Calculated properties

r2SCAN meta-GGA run on intermetallic HfIr₂Cu in P4/mmm finished: bulk modulus = 245 GPa
r2SCAN meta-GGA run on Li₅NAt₂ in Immm finished: bulk modulus = 23 GPa
r2SCAN+rVV10 run on niobium disulfide in R3m finished: bulk modulus = 49 GPa [experimental value: NbS2 (3-layer polytype, R3m): bulk modulus = 57 GPa (powder X-ray diffraction in a diamond anvil cell to 14 GPa)]
r2SCAN meta-GGA run on lanthanum nickel germanide La₄Ni₃Ge₈ in Pmm2 finished: bulk modulus = 89 GPa
r2SCAN+U run on CrVO4 in C2/m finished: bulk modulus = 160 GPa [experimental value: CrVO4 (CrVO4-type, Cmcm): bulk modulus = 63 GPa]
r2SCAN meta-GGA run on AgRuF7 in P21/c finished: bulk modulus = 17 GPa
r2SCAN meta-GGA run on O1-nickel dioxide finished: bulk modulus = 64 GPa
r2SCAN meta-GGA run on sodium metathioborate in R-3c finished: bulk modulus = 22 GPa
SevenNet-0+D3(BJ) (machine-learned potential) run on Hf2GeSiO8 in C2/m finished: bulk modulus = 238 GPa
r2SCAN meta-GGA run on BiRhO3 in Pnma finished: bulk modulus = 194 GPa
RPA run on rhombohedral antimony, at the r2SCAN+rVV10 geometry (remark: Reuss's bound; only a stand-in for this quantity) finished: bulk modulus = 37 GPa [experimental value: bulk modulus = 39.7 GPa (298 K, high-pressure X-ray diffraction)]
r2SCAN+rVV10 run on radium indium aluminum selenide RaInAlSe₄ in P4/nbm finished: bulk modulus = 29 GPa
r2SCAN meta-GGA run on intermetallic HfTi₅Fe₆ in Cmmm finished: bulk modulus = 200 GPa
r2SCAN meta-GGA run on Ta3Ru5 in Cmmm finished: bulk modulus = 281 GPa
PET-OMat-S (machine-learned potential) run on VMnWReTa₄ in Pmm2 finished: bulk modulus = 229 GPa
r2SCAN+rVV10 run on Cd₄TeS₃ in R3m finished: bulk modulus = 56 GPa
r2SCAN meta-GGA run on intermetallic RhPt₃Sn₄ in P2/m finished: bulk modulus = 146 GPa
r2SCAN meta-GGA run on intermetallic TiNi₅Pb₂ in I4/mmm finished: bulk modulus = 60 GPa
MACE-MPA-0 (machine-learned potential) run on Sn₂BO₃Br in P321, cell parameters taken from Pb₂BO₃Br finished: bulk modulus = 20 GPa
r2SCAN meta-GGA run on intermetallic Ba₃Sr₄In₄ in Immm finished: bulk modulus = 20 GPa
r2SCAN meta-GGA run on Ti5ZnB3N2 in Cmcm finished: bulk modulus = 212 GPa
r2SCAN meta-GGA run on La2PtGe2 in C2/m finished: bulk modulus = 78 GPa
r2SCAN+rVV10 run on Ge2Se3 in Cmc21 finished: bulk modulus = 27 GPa
r2SCAN+rVV10 run on tungsten boride W₅B₂₁ in P6₃/m finished: bulk modulus = 297 GPa
r2SCAN meta-GGA run on SnAgGeS₄ in Imma finished: bulk modulus = 67 GPa
r2SCAN+U run on barium nickel uranium oxide Ba₂NiUO₆ in Fm-3m finished: bulk modulus = 125 GPa
rev-vdW-DF2 run on antimony selenobromide in P6₃mc, cell parameters taken from SbSeCl finished: bulk modulus = 39 GPa
MACE-MPA-0+D3(BJ) (machine-learned potential) run on barium copper silver oxide Ba₂CuAgO₃ in Cm finished: bulk modulus = 47 GPa
DFT (PBEsol) run on intermetallic MnNiCu₂ in I-4m2 finished: bulk modulus = 172 GPa
r2SCAN+rVV10 run on C₁₆H₃₆Ag₂N₄O₅ in C2 finished: bulk modulus = 14 GPa
DFT (PBEsol) run on lead tin sulfide Pb₃SnS₄ in Cmmm finished: bulk modulus = 60 GPa
r2SCAN meta-GGA run on HfNi4P2 in P42/mnm finished: bulk modulus = 216 GPa